DFT results

Crystal & Space group & System & Theory & Result & experiment \\
\hline
rock-salt KCl & Fm-3m & at 8 GPa & GGA-PBEsol & a 5.772 Å; density ρ 2.575 g/cc; average nearest-neighbor distance 2.886 Å; shortest K nearest-neighbour distance 2.886 Å; d_max from K to its first coordination shell 2.886 Å; relative volume change -21.14 % & KCl (Fm-3m) at ambient pressure: a = 6.28 Å (298 K, x-ray diffraction); KCl (sylvine, Fm-3m) at ambient pressure: density 1984 kg/m³ \\
HfNbSeSTe2 & - & Cl substituting for Se in a sheet, 1 in 6 & GGA-PBEsol & a 7.125 Å; b lattice parameter 12.52 Å; separation of the outermost nuclei along the surface normal 3.920 Å; avg. dopant–NN distance (3 neighbors) 2.696 Å; relative change in area per atom -0.486 % & - \\
YScIn2N4 & P4mm, No. 99 & - & r²SCAN & a 3.339 Å; c-axis length 9.278 Å; density ρ 6.733 g/cc; average nearest-neighbor distance 2.271 Å & - \\
La2YLuO6 & P3m1 & - & GGA-PBEsol & a 3.764 Å; c-axis length 11.78 Å & - \\
MgGeO3 ilmenite & - & under an applied pressure of 12 GPa & GGA-PBEsol & a 4.880 Å; c-axis length 13.40 Å; density ρ 5.225 g/cc; average nearest-neighbor distance 1.869 Å; shortest Ge nearest-neighbour distance 1.843 Å; d_max from Ge to its first coordination shell 1.938 Å & MgGeO3 (R-3) at ambient pressure: a = 4.938, c = 13.743 Å (diffraction); MgGeO3 (ilmenite, R-3) at ambient pressure: density 4.97 g/cm³ \\
AlBAs2 & R3m, No. 160 & - & GGA-PBEsol & a 3.678 Å; c-axis length 18.61 Å; density ρ 4.287 g/cc; average nearest-neighbor distance 2.180 Å; shortest As nearest-neighbour distance 2.073 Å; d_max from As to its first coordination shell 2.464 Å & - \\
6H-SiC & P63mc & +1.6% biaxial strain in the (11-20) plane & GGA-PBEsol & a 3.114 Å; c-axis length 15.36 Å; density ρ 3.131 g/cc; average nearest-neighbor distance 1.896 Å; shortest Si nearest-neighbour distance 1.896 Å; d_max from Si to its first coordination shell 1.921 Å & unstrained SiC (6H, P63mc): a = 3.081, c = 15.17 Å (300 K), density 3.21 g/cm³ \\
AlBN2 & R3m, No. 160 & ε_[0001] = -0.5%, uniaxial & GGA-PBEsol & a 2.849 Å; c-axis length 13.94 Å; density ρ 3.344 g/cc; average nearest-neighbor distance 1.640 Å; shortest Al nearest-neighbour distance 1.803 Å; d_max from Al to its first coordination shell 1.873 Å & - \\
half-Heusler LiAlSi & - & - & GGA-PBEsol & a 5.900 Å; density ρ 2.006 g/cc; average nearest-neighbor distance 2.555 Å & a = 5.922 Å (MgAgAs type) \\
Co3Si & P63/mmc & spins ferromagnetic & GGA-PBEsol & a 4.919 Å; c-axis length 3.930 Å; density ρ 8.264 g/cc; average nearest-neighbor distance 2.418 Å & Co3Si (P63/mmc): a = 4.98, c = 4.07 Å (powder) \\
MoSe2 & - & nanosheet & GGA-PBEsol & a 3.269 Å; average nearest-neighbor distance 2.517 Å; separation of the outermost nuclei along the surface normal 3.331 Å & - \\
In2GaAs2Sb & I-4m2, No. 119 & - & r²SCAN & a 4.317 Å; c-axis length 18.41 Å; density ρ 5.526 g/cc; average nearest-neighbor distance 2.610 Å & - \\